Calculated properties

Calculations on Pd2Ga2O7 (C2/m) with r2SCAN meta-GGA yield a formation energy of -1.2 eV/atom.
With r2SCAN+rVV10 shifted to the HSE06 gap, we obtain for InGaSe3 (Cc) a refractive index at 589 nm (at 29° from c) of 2.93, a refractive index at 589 nm (along b) of 2.96 and a refractive index at 589 nm (at 50° from a) of 3.06.
Calculations on hexagonal LiVMo2S6 (P63/mcm) with r2SCAN meta-GGA yield a formation energy of -1.1 eV/atom.
Calculations on a (112)-oriented surface of orthorhombic V2NiPtSi2 (Pmn21) with r2SCAN meta-GGA yield a surface energy of 2.1 J/m2.
Calculations on a neutral Sb vacancy (site 1 of 3) in In4AsSb3 (Pm) (32-atom cell, from the pure elements) with PET-MAD-S 1.6 (machine-learned potential) yield a formation energy of 2.4 eV.
Calculations on trigonal NaSrGaF6 (P312) with DFT (PBEsol) yield a formation energy of -3.1 eV/atom.
Calculations on Pd8GaAs2 (Immm) with r2SCAN meta-GGA yield an electrons per atom (filled shells, Pd 4d) of 9.3, a band centre from the Fermi level (filled shells, Pd 4d) of -3.10 eV, an electrons per atom (filled shells, Ga 4s) of 1.2, a band centre from the Fermi level (filled shells, Ga 4s) of -7.08 eV, an electrons per atom (filled shells, Ga 4p) of 2.0 and a band centre from the Fermi level (filled shells, Ga 4p) of -3.99 eV.
Calculations on Y5Sn3 (P63/mcm) with PBE0 yield a net magnetic moment of 0.0 μB/atom.
Calculations on Fm-3m Pd(100) on Pnma CaZrO3(010) with r2SCAN+rVV10 with HSE06 band edges (remark: this method failed a lab check: a barrier's change between two metals on one substrate) yield an electron barrier of 2.87 eV and a hole barrier of 2.77 eV.
Calculations on Eu3P6O6N8 (P-3) with r2SCAN meta-GGA yield an electrons per atom (filled shells, O 2p) of 4.8, a band centre from the valence band top (filled shells, O 2p) of -7.03 eV, an electrons per atom (filled shells, N 2p) of 3.9 and a band centre from the valence band top (filled shells, N 2p) of -6.56 eV.
With PET-OMat-S (machine-learned potential), we obtain for tetragonal Mn3Fe3Co2Pd2 (P4mm) a volume of 13 Å³/atom.
Calculations on tetragonal Y2Cu2Ag (P4/mbm) with r2SCAN meta-GGA yield a reflectance (450 nm) of 33 %, a reflectance (550 nm) of 55 %, a reflectance (633 nm) of 65 % and a reflectance (650 nm) of 66 %.
Calculations on CaCr2O4 spinel with r2SCAN+U yield a formation energy of -2.6 eV/atom. In the lab, CaCr2O4 (Pnma) shows a formation enthalpy of -1830 kJ/mol (298 K, thermochemical tables).
Calculations on Zr4C2SO (R-3m) with DFT (PBEsol) yield a volume of 14 Å³/atom.
With r2SCAN+rVV10, we obtain for Cs2Sn2Se5 (C2/c) an energy above hull of 0.0 meV/atom, a cohesive energy of 3.34 eV/atom, a density of 4.99 g/cm³ and a formation energy with spin-orbit coupling of -0.893 eV/atom.
With r2SCAN meta-GGA, we obtain for Mg8PdIn2 (I4/mmm) a plasma frequency of 5.26 eV, a rms Fermi velocity of 8.73 ×10⁵ m/s, a resistivity times mean free path of 16.5 ×10⁻¹⁶ Ω m², a lowest plasma frequency of 4.21 eV, a highest plasma frequency of 5.71 eV and a resistivity times mean free path along best axis of 14.2 ×10⁻¹⁶ Ω m².